{"compound": "Cu4CrTe3Se", "space_group": "Cm", "method": "PBEsol+DMFT", "calculated VBM–CBM gap [eV]": 0.00}
{"compound": "SiSn", "space_group": "P-6m2", "method": "DFT (LDA)", "remark": "doubtful: the gap is so narrow that the bands may be crossed or inverted", "calculated VBM–CBM gap [eV]": 0.08}
{"compound": "Mg2TaPd3Sb3", "space_group": "Cc", "method": "DFT-HSE06", "calculated VBM–CBM gap [eV]": 0.60}
{"compound": "LiBa2Fe2N3", "space_group": "C2/c", "method": "DFT-r2SCAN", "calculated VBM–CBM gap [eV]": 0.71}
{"compound": "Ni5Pd3B4", "space_group": "Cm", "method": "HSEsol", "calculated VBM–CBM gap [eV]": 0.00}
{"compound": "paraelectric SbSI", "system": "r2SCAN+rVV10 optimized structure", "method": "PBE0", "calculated VBM–CBM gap [eV]": 2.88, "measured": "band gap 1.9 eV (powder, room-temperature diffuse reflectance)"}
{"compound": "Be4MgTe5", "space_group": "I-4m2", "system": "on the lattice of Be4CdTe5", "method": "DFT-HSE06", "calculated VBM–CBM gap [eV]": 2.74}
{"compound": "CdIn5", "space_group": "P4/mmm", "method": "DFT-r2SCAN", "calculated VBM–CBM gap [eV]": 0.00}
{"compound": "MgZnLa2Al2", "space_group": "Immm", "method": "DFT-PBEsol", "calculated VBM–CBM gap [eV]": 0.00}
{"compound": "Sn2GeSi", "space_group": "P-4m2", "system": "at 8 gigapascals", "method": "r²SCAN0", "calculated VBM–CBM gap [eV]": 1.34}
{"compound": "Ba3Nb2O7", "space_group": "I4/mmm", "method": "DFT-r2SCAN", "calculated VBM–CBM gap [eV]": 0.00}
{"compound": "MgPbS2(100) slab", "space_group": "C2/m", "system": "d_slab = 5.6 Å", "method": "DFT-HSE06", "calculated VBM–CBM gap [eV]": 2.48}
{"compound": "ThZn3", "space_group": "P63/mmc", "method": "DFT-r2SCAN", "calculated VBM–CBM gap [eV]": 0.00}
{"compound": "Rb4SSe", "space_group": "P4/mmm", "method": "evGW@r²SCAN", "calculated VBM–CBM gap [eV]": 4.16}
{"compound": "PdCrTiO6", "space_group": "P42nm", "method": "DFT-HSE06", "calculated VBM–CBM gap [eV]": 1.95}
{"compound": "MgHgSe2", "space_group": "Pm", "method": "PBEsol+D3(BJ)", "calculated VBM–CBM gap [eV]": 0.72}